* LiSc4Sn3 (space group No. 162): PBE ρ 4.92 g/cc, cohesive energy 4.04 eV/atom, electronic DOS g(E_F) 0.58 per eV per atom
* Ti5SiBi2 (space group No. 140): r2SCAN ρ 7.83 g/cc, decomposition energy (negative if stable) 22 meV per atom, cohesive energy 4.52 eV/atom, electronic DOS g(E_F) 0.81 per eV per atom
* PdAu2Cl4 (space group No. 87): r²SCAN+rVV10 ρ 5.68 g/cc, decomposition energy (negative if stable) 86 meV per atom, cohesive energy 2.87 eV/atom
* ZnSe2·5H2O (space group No. 4): r²SCAN+rVV10 ρ 2.99 g/cc, decomposition energy (negative if stable) 53 meV per atom, cohesive energy 3.41 eV/atom
* Co2O3 (space group C2/m): r²SCAN+U ρ 5.66 g/cc [lab value: Co2O3 (phase not stated): density 5.18 g/cm³ (288 to 298 K)]
* NaAuTe (space group No. 194): r2SCAN ρ 7.22 g/cc, decomposition energy (negative if stable) 13 meV per atom, cohesive energy 2.87 eV/atom, electronic DOS g(E_F) 0.03 per eV per atom
* PbFCl-type SrFI: PBEsol ρ 4.946 g/cc, average nearest-neighbor distance ⟨d_NN⟩ 2.790 angstrom, a-axis length 4.211 angstrom, c-axis length 8.842 angstrom, average I-site bond length (13 nearest neighbors) 3.770 angstrom [lab value: a = 4.253 Å]
* NaCaAs (space group No. 129): PBEsol ρ 2.582 g/cc, average nearest-neighbor distance ⟨d_NN⟩ 2.866 angstrom, a-axis length 5.003 angstrom, c-axis length 7.090 angstrom, average Ca-site bond length (4 nearest neighbors) 2.904 angstrom
* Na2InBr3 (space group No. 129): r²SCAN+rVV10 ρ 3.88 g/cc, decomposition energy (negative if stable) 37 meV per atom, cohesive energy 2.97 eV/atom
* Ca3Ir4Sb4 (space group No. 217): r2SCAN ρ 8.86 g/cc, cohesive energy 4.63 eV/atom, electronic DOS g(E_F) 0.36 per eV per atom
* KIn2PS2 (space group P-4m2): r²SCAN+rVV10 ρ 3.88 g/cc, cohesive energy 3.51 eV/atom
* YbMgSn (space group No. 189): r2SCAN ρ 6.77 g/cc, cohesive energy 2.97 eV/atom, electronic DOS g(E_F) 0.16 per eV per atom
* BaZn2Ge2O7 (space group No. 63): r2SCAN ρ 4.81 g/cc, decomposition energy (negative if stable) 11 meV per atom, cohesive energy 4.78 eV/atom
* AgNbO3 (space group No. 62): r2SCAN ρ 6.75 g/cc, decomposition energy (negative if stable) 18 meV per atom, cohesive energy 5.64 eV/atom [lab value: AgNbO3 (perovskite type): density 6.782 g/cm³ (X-ray cell volume)]
* Ruddlesden-Popper Ba2PbO4: r²SCAN+rVV10 ρ 7.37 g/cc, decomposition energy (negative if stable) -21 meV per atom, cohesive energy 4.97 eV/atom [lab value: density 7.34 g/cm³ (tetragonal)]
* BaBe2As2 (space group No. 139): r2SCAN ρ 5.12 g/cc, cohesive energy 3.85 eV/atom
* NaBF4 (space group No. 63): PBE ρ 2.19 g/cc, cohesive energy 4.95 eV/atom [lab value: density 2.47 g/cm³ (orthorhombic, 293 K)]
* ZrTa2Ni9 (space group I4/mmm): r2SCAN ρ 11.04 g/cc, decomposition energy (negative if stable) 24 meV per atom, cohesive energy 5.64 eV/atom, electronic DOS g(E_F) 0.37 per eV per atom
* NaVO(PO4) (space group No. 67): r2SCAN ρ 2.99 g/cc, cohesive energy 5.44 eV/atom
* NaNbO3 (space group P4mm): r²SCAN+U ρ 4.36 g/cc [lab value: NaNbO3 (orthorhombic, Pbcm): density 4.55 g/cm³]
* Sb2OF4 (space group Cm): r²SCAN+D3 ρ 4.85 g/cc, decomposition energy (negative if stable) 25 meV per atom
* ZrCuSi (space group No. 139): r2SCAN ρ 6.49 g/cc, decomposition energy (negative if stable) 5 meV per atom, cohesive energy 5.45 eV/atom, electronic DOS g(E_F) 0.31 per eV per atom
* LiNbPtCd (space group F-43m): PBE ρ 10.40 g/cc, decomposition energy (negative if stable) 128 meV per atom, cohesive energy 4.05 eV/atom
* LiScO2 (space group No. 141): r2SCAN ρ 3.44 g/cc, decomposition energy (negative if stable) -67 meV per atom, cohesive energy 6.07 eV/atom
* Ti4MoSi3 (space group No. 140): r2SCAN ρ 5.09 g/cc, decomposition energy (negative if stable) -9 meV per atom, cohesive energy 5.56 eV/atom, electronic DOS g(E_F) 0.73 per eV per atom
* Bi2ZnO2Cl4 (space group No. 115): r²SCAN+rVV10 ρ 5.92 g/cc, cohesive energy 3.43 eV/atom
* AgPdF6 (space group P-1): r2SCAN ρ 5.14 g/cc, decomposition energy (negative if stable) 5 meV per atom, cohesive energy 2.94 eV/atom
* BaTiO3 (space group I4cm): r2SCAN ρ 5.96 g/cc, decomposition energy (negative if stable) -39 meV per atom, cohesive energy 6.46 eV/atom [lab value: BaTiO3 (tetragonal, P4mm): density 6.01 g/cm³ (single crystal)]
* Cs2ThI6 (space group No. 225): r²SCAN+rVV10 ρ 4.91 g/cc, decomposition energy (negative if stable) -60 meV per atom, cohesive energy 3.49 eV/atom
* La2CrO2I4 (space group No. 12): r²SCAN+U ρ 5.36 g/cc, decomposition energy (negative if stable) 66 meV per atom
* cristobalite-type GeO2 (space group No. 92): r2SCAN ρ 3.94 g/cc, decomposition energy (negative if stable) 72 meV per atom, cohesive energy 4.93 eV/atom [lab value: GeO2 (phase not stated): density 4.28 g/cm³; GeO2 (rutile, P42/mnm): cohesive energy 340.9 kcal/mol, or 4.928 eV per atom]
* Cs2SnF6 (space group No. 164): r2SCAN ρ 4.78 g/cc, cohesive energy 4.12 eV/atom